DFT results

PbCd₄Se₂Te₃ (I4̄m2) by HSE06 → theoretical minimum direct energy gap 1.521 eV
Te₂SeSO₈ (Cm), uniaxially strained by -1.6% along [100] by DD-r2SCANH → theoretical minimum direct energy gap 5.297 eV
titanium disulfide (C2/m), constrained to the ZrS₂ lattice by GW (G0W0 from r2SCAN) → theoretical minimum direct energy gap 1.211 eV
SrTiN2O8 (C2/c), -3.6% biaxial strain in the (100) plane by HSE06 → theoretical minimum direct energy gap 3.829 eV
BaSnF6 (Fm-3m), +1.6% biaxial strain in the (111) plane, other dimensions held by B3LYP → theoretical minimum direct energy gap 8.137 eV
Sn₄H₈N₂S₂ (C2/c) by r2SCAN+rVV10 → theoretical minimum direct energy gap 1.953 eV
Ga₂AlAs₃ (P6₃mc) by B3PW91 → theoretical minimum direct energy gap 1.961 eV
Cs2Cd2SSe2 (C2/m) by RS-DDH → theoretical minimum direct energy gap 2.878 eV
WGeO₄ (Pnna), (001) plane strained biaxially by -1% by r2SCAN → theoretical minimum direct energy gap 1.349 eV
C₅FeO₅ (C2/c) by GW (G0W0 from r2SCAN) → theoretical minimum direct energy gap 6.384 eV
In3AlAs4 (R3m) by SOGGA (remark: doubtful: the gap is so narrow that the bands may be crossed or inverted) → theoretical minimum direct energy gap 0.097 eV
Na₂AsPS₄ (P1), uniaxially strained by +1% along [001] by r2SCAN0 → theoretical minimum direct energy gap 3.189 eV
SOI₂ (P2₁/m) by PBEsol+D3 → theoretical minimum direct energy gap 1.107 eV
Sn3P4 (R-3m), (11-20) surface, 8.2 Å film by HSE06 → theoretical minimum direct energy gap 0.338 eV
thallium arsenic selenide (R3m), uniaxially strained by +1.5% along [11̄00] by HSE06@PBE → theoretical minimum direct energy gap 1.041 eV; vs measured: unstrained Tl3AsSe3 (R3m): band gap = 1.3 eV
Sn₃S₄Se₂, sheet, in-plane strain: +1.5%, biaxial by r2SCAN → theoretical minimum direct energy gap 1.386 eV
ordered Mg₀.₂₅Zn₀.₇₅S (C2/m) by LC-ωPBE → theoretical minimum direct energy gap 6.288 eV; vs measured: Mg0.25Zn0.75S (alloy, P63mc): band gap = 3.95 eV (film, 300 K, optical transmission)
cadmium cyanamide (R3̄m), shear strain of +1.2% between the [112̄0] and [0001] directions by HSE06 → theoretical minimum direct energy gap 3.674 eV, strain energy 0.093 meV/atom, τ 0.166 GPa
InAl₇As₅Bi₃ (R3m) by HSE06 → theoretical minimum direct energy gap 0.429 eV
Al₅Ga₃P₆Sb₂ (Cm) by r2SCAN → theoretical minimum direct energy gap 0.760 eV
lithium oxide (Fm3̄m), uniaxially strained by -0.5% along [001] by DD-RSH-CAM (remark: doubtful: differences from other cells or methods may come from unequal k-meshes, smearings or other settings) → theoretical minimum direct energy gap 9.222 eV
tribarium silicate (P4̄3m) by PBEsol → theoretical minimum direct energy gap 2.903 eV
Cd4HgS3Te2 (Cm) by GLLB-SC → theoretical minimum direct energy gap 0.740 eV
Al₆Si₅ (R3̄c) by WC → theoretical minimum direct energy gap 0.894 eV